First-principles data

When Cu2GaAlTe4 [I-42m] (at 600 K) is calculated with r²SCAN+rVV10, the κ_ph is 5.4 W/(m·K), the isotopically pure lattice thermal conductivity is 5.4 W/(m·K), the lattice thermal conductivity κ_L for 100 nm grains is 2.9 W/(m·K), the lattice thermal diffusivity (D_lat) is 3.5 mm²/s, the volumetric heat capacity at constant volume is 1.52 MJ/(m³ K) and the heat-capacity-weighted anharmonic linewidth (% of frequency) is 2.9.

When AuScSnS3 [Cmcm] is calculated with r2SCAN, the K/μ is 1.95, the longitudinal wave speed c_L is 4.05 km/s, the transverse sound velocity is 2.24 km/s, the average elastic wave velocity v_m is 2.49 km/s, the Debye temperature (Θ_D) is 263 K and the minimum lattice thermal conductivity is 0.60 W/(m·K).

We ran r²SCAN+rVV10 on C4H12Cl4FeN [Pma2] and found that its hull distance is 70 meV atom⁻¹, its cohesive energy (E_coh) is 3.81 eV atom⁻¹ and its calculated density is 1.65 g/cm3.

When HfMg2S4 [Pnma] is calculated with a hybrid's calculation of manganese's light (HSE06 ΔSCF on r²SCAN+U's structure, scaled to measurement), the luminescence energy of divalent manganese is 1.391 eV.

We ran PET-OMat-S (machine-learned potential) on Co2LiSc4 [R-3m] and found that its incompressibility is 73 GPa.

When As2K6Pd [R-3m] is calculated with r²SCAN+rVV10, the average electron effective mass is 0.25 m_0.

We ran r2SCAN on CSi3 [C2/m] (-1.5% biaxial strain in the (001) plane) and found that its lowest optical phonon frequency at Γ (imaginary shown as negative) is 48.78 cm⁻¹.

When the (11-24) surface of YRh3 [P63/mmc] is calculated with r2SCAN, the surface energy is 2.0 J m-2.

When a randomly mixed alloy of PbxGe1−xSe (x = 0.933) [Fm-3m] is calculated with r²SCAN+rVV10, the volume per atom is 29 A^3/atom.

When C28H24N2O4S4 [P-1] (at 2 GPa) is calculated with r²SCAN+D3(BJ) (remark: doubtful), the harmonic average of the effective mass of holes over crystal directions is 8.057 m_0.

We ran RS-DDH on Br4Ge [I-42m] and found that its computed smallest valence-to-conduction band gap at the same k-point is 6.105 eV.

We ran r2SCAN on HfMn2 [P63/mmc] and found that its volume-normalised absorption cross-section of a small spherical particle in water over 400–700 nm is 13 μm²/μm³ and its volume-normalised absorption cross-section of a small spherical particle in water over 700–1350 nm is 3.7 μm²/μm³.

We ran LDA on NbRhV4 [F-43m] (+1.5% uniaxial strain along [001]) and found that its volume per atom is 14 A^3/atom.

When substitutional cobalt on the cadmium site in Ca9CdO10 [C2/m] (in the growth that favours it most) is calculated with r²SCAN with HSE06 band edges (remark: further charges may be stable), the ΔE_f(q = +2) with the Fermi energy at the VBM is -1.65 eV, the ΔE_f(q = +1) with the Fermi energy at the VBM is -0.79 eV and the ΔE_f(q = -1) with the Fermi energy at the VBM is 4.45 eV.

We ran r2SCAN on As2HfO8Ra [C2/m] and found that its electron mass parallel to the b-axis is 0.43 m_0, its effective mass of electrons along the crystallographic a axis is 0.48 m_0 and its m_e* (⊥ ab) is 0.53 m_0.

We ran r²SCAN+rVV10 on MgO9Sr2Ti3 [P4/mmm] and found that its CB to CB+1 separation ΔE at the CBM k-point is 0.03 eV, its minimum splitting between the top two valence bands near the VBM is 0.00 eV, its effective hole mass m_h* along the direction of smallest mass is 1.73 m_0, its m_h* along the heaviest direction is 2.03 m_0, its magnitude of the exchange splitting of the valence band edge is 0.00 eV and its energy separation to the next band at the valence band maximum is 0.00 eV.